Computed values

With r²SCAN, harmonic, at constant volume, we obtain for Li4BaTe3 (space group P4/mmm) (element: Ba) a harmonic heat capacity at 298 K by r2SCAN of 182.4 J/(mol K).
Calculations on Mg3Ni2AuH3 (space group No. 47) with r²SCAN, quasi-harmonic to first order, at constant pressure yield a heat capacity at constant pressure at 300 K by r2SCAN of 174.6 J/(mol K).
Calculations on LaTiNbO6 (space group P3) with PET-OMat, quasi-harmonic to first order, at constant pressure (on a structure that the potential relaxed and DFT didn't) yield a heat capacity at constant pressure at 300 K by a learned potential of 176.4 J/(mol K).
Calculations on HoPd4Ge3 (space group No. 123) with PBEsol, quasi-harmonic to first order, at constant pressure, with the electrons' part, if any yield a heat capacity at constant pressure at 300 K by PBEsol of 199.2 J/(mol K).
Calculations on Y5S4 (space group No. 166) with PBEsol, quasi-harmonic to first order, at constant pressure yield a heat capacity at constant pressure at 300 K by PBEsol of 214.2 J/(mol K).
Calculations on xenotime YPO4 (space group No. 141) with DFT (PBEsol) yield an entropy at 298.15 K of 93.72 J/(mol K). When it is measured, the standard entropy is 93.84 J/(mol K) (298.15 K, experimental value quoted from Gavrichev et al. 2010).
With PET-OMat, quasi-harmonic to first order, at constant pressure, on a structure that the potential relaxed and DFT didn't, we obtain for CaNd3O (space group No. 221) a heat capacity at constant pressure at 300 K by a learned potential of 123.0 J/(mol K).
With a learned potential, harmonic, on a structure that the potential relaxed and DFT didn't, we obtain for K6Gd4O9 (space group No. 10) a ratio of the lowest phonon gap's upper edge to its lower (1 if there is no gap) by a learned potential of 1, a zero-point energy by a learned potential of 43.3 meV per atom and a vibrational entropy at 298 K by a learned potential of 524 J/(mol K).
Calculations on ZrAu4 (space group No. 87) (element: Au) with PBEsol, harmonic yield a ratio of the lowest phonon gap's upper edge to its lower (1 if there is no gap) by PBEsol of 1.21, a zero-point energy by PBEsol of 20.1 meV per atom, a vibrational entropy at 298 K by PBEsol of 218.0 J/(mol K), a mean frequency of Au's vibrations by PBEsol of 94 cm⁻¹, a mean force constant of Au by PBEsol of 115 N/m and a root-mean-square displacement of Au along one axis at 0 K by PBEsol of 0.0323 Å.
Calculations on wurtzite BeO (space group No. 186) with DFT (PBEsol) yield a lowest optical phonon at the zone centre (negative if imaginary) of 323.6 cm⁻¹, a mean linear thermal expansion coefficient at 300 K of 4.343 10⁻⁶/K, a thermal expansion coefficient across the c axis at 300 K of 4.515 10⁻⁶/K, a thermal expansion coefficient along the c axis at 300 K of 3.998 10⁻⁶/K, a mean Grüneisen parameter at 300 K of 0.910 and a heat capacity at constant pressure at 300 K of 25.88 J/(mol K). Measurements on BeO (P63mc) find a linear thermal expansion coefficient of 9 10⁻⁶/K (average value), a linear thermal expansion coefficient of 7.8 10⁻⁶/K (in the basal plane, 301 to 747 K), a linear thermal expansion coefficient of 6.7 10⁻⁶/K (along c, 301 to 747 K), a Grüneisen parameter of 1.27 and a heat capacity of 25.8 J/(mol K) (hexagonal, ceramic, 99.5% pure).
Calculations on MgZrGe (space group Pnma) (element: Ge) with r²SCAN, harmonic, at constant volume yield a harmonic heat capacity at 298 K by r2SCAN of 69.0 J/(mol K).
Calculations on NaCl-type NaBr with DFT (PBEsol) yield a mean linear thermal expansion coefficient at 300 K of 39.72 10⁻⁶/K, a mean Grüneisen parameter at 300 K of 1.660, a heat capacity at constant pressure at 300 K of 51.46 J/(mol K) and an entropy at 298.15 K of 86.26 J/(mol K). Experimentally, it has a linear thermal expansion coefficient of 42 10⁻⁶/K (300 K), a Grüneisen parameter of 1.55 (NaCl structure, high-temperature limit), a heat capacity of 12.5 cal/(mol K) (298 K) and a standard entropy of 86.82 J/(mol K) (B1, 298 K).
With DFT (PBEsol), we obtain for B2 MgAu (space group Pm-3m) a mean linear thermal expansion coefficient at 300 K of 19.08 10⁻⁶/K, a mean Grüneisen parameter at 300 K of 2.336, a heat capacity at constant pressure at 300 K of 49.48 J/(mol K) and an entropy at 298.15 K of 81.60 J/(mol K). In experiments on it, the heat capacity is 49.8 J/(mol K) (290 to 373 K, mean over 17-100 C).
Calculations on CdZnSSe (space group No. 156) with DFT (PBEsol) yield a lowest optical phonon at the zone centre (negative if imaginary) of 44.75 cm⁻¹, a mean linear thermal expansion coefficient at 300 K of 5.209 10⁻⁶/K, a thermal expansion coefficient across the c axis at 300 K of 6.926 10⁻⁶/K, a thermal expansion coefficient along the c axis at 300 K of 1.774 10⁻⁶/K, a mean Grüneisen parameter at 300 K of 0.560 and a heat capacity at constant pressure at 300 K of 94.20 J/(mol K).
With r²SCAN, harmonic, we obtain for Na2ZnNiO4 (space group P2/c) a ratio of the lowest phonon gap's upper edge to its lower (1 if there is no gap) by r2SCAN of 1, a zero-point energy by r2SCAN of 64.0 meV per atom and a vibrational entropy at 298 K by r2SCAN of 145.6 J/(mol K).
With a learned potential, harmonic, on a structure that the potential relaxed and DFT didn't, we obtain for LiBH4 (space group No. 136) a ratio of the lowest phonon gap's upper edge to its lower (1 if there is no gap) by a learned potential of 1.82, a zero-point energy by a learned potential of 193.1 meV per atom and a vibrational entropy at 298 K by a learned potential of 60.6 J/(mol K). Experiment gives LiBH4 (Pnma) a standard entropy of 75.84 J/(mol K) (298.15 K, quoted from the HSC 5.1 thermochemical database).